CaO$_{6}$Sr$_{2}$Te [Fm$\bar{3}$m, #225] by r2SCAN -> calculated E$_{g}$ (direct) 4.32 eV, calculated band-gap energy (incl. SOC) 4.32 eV [expt.: CaO6Sr2Te (monoclinic double perovskite, P21/c): band gap = 3.75 eV (ceramic, UV-vis diffuse reflectance)]
CeNaO$_{7}$P$_{2}$ [Pnma, #62] by HSE06 -> calculated E$_{g}$ (direct) 4.72 eV
orthorhombic Nd$_{2}$O$_{5}$Ti by HSE06 (remark: 4f levels left out) -> calculated E$_{g}$ (direct) 5.27 eV
F$_{8}$Ga$_{2}$RbTl [I$\bar{4}$, #82] by HSE06 -> calculated E$_{g}$ (direct) 6.32 eV, calculated band-gap energy (incl. SOC) 6.09 eV, calculated min. direct gap (incl. SOC) 6.19 eV
Li$_{5}$O$_{4}$Sc [P2/m, #10] by HSE06 -> calculated E$_{g}$ (direct) 5.71 eV, calculated band-gap energy (incl. SOC) 5.71 eV
Ra$_{2}$CmOsO$_{6}$ [Fm$\bar{3}$m, #225] by r2SCAN -> calculated E$_{g}$ (direct) 1.24 eV
CuF$_{6}$LiRu [Pc, #7] by HSE06 -> calculated E$_{g}$ (direct) 2.17 eV
O$_{4}$PSb [Cmcm, #63] by HSE06 -> calculated E$_{g}$ (direct) 5.17 eV, calculated band-gap energy (incl. SOC) 4.96 eV, calculated min. direct gap (incl. SOC) 5.07 eV
Cs2PdBr2Cl2 [Cmmm] by HSE06 -> calculated E$_{g}$ (direct) 2.91 eV, calculated band-gap energy (incl. SOC) 2.82 eV
Cs$_{2}$F$_{12}$LiTi$_{3}$ [R$\bar{3}$m, #166] by HSE06 -> calculated E$_{g}$ (direct) 3.30 eV
double perovskite GdNbO$_{6}$Sr$_{2}$ by HSE06 -> calculated E$_{g}$ (direct) 4.75 eV
C$_{4}$H$_{12}$GaNO [P2$_{1}$/c, #14] by HSE06 -> calculated E$_{g}$ (direct) 6.03 eV, calculated band-gap energy (incl. SOC) 6.00 eV
CrO$_{6}$Y$_{2}$ [C2/c, #15] by GW (G0W0 from r2SCAN) -> calculated E$_{g}$ (direct) 3.75 eV, quasiparticle renormalization factor Z at the VBM 0.74, renormalisation factor Z at the conduction-band minimum 0.72, calculated band-gap energy (incl. SOC) 3.75 eV, calculated min. direct gap (incl. SOC) 3.75 eV
Rb2CuCo3F12 [P-1] by HSE06 -> calculated E$_{g}$ (direct) 1.54 eV
F$_{6}$Fr$_{2}$IrRb [Fm$\bar{3}$m, #225] by HSE06 -> calculated E$_{g}$ (direct) 4.58 eV, calculated band-gap energy (incl. SOC) 4.08 eV, calculated min. direct gap (incl. SOC) 4.13 eV
delafossite AlAuO$_{2}$ [R$\bar{3}$m, #166] by HSE06 -> calculated E$_{g}$ (direct) 2.71 eV, calculated band-gap energy (incl. SOC) 1.67 eV, calculated min. direct gap (incl. SOC) 2.42 eV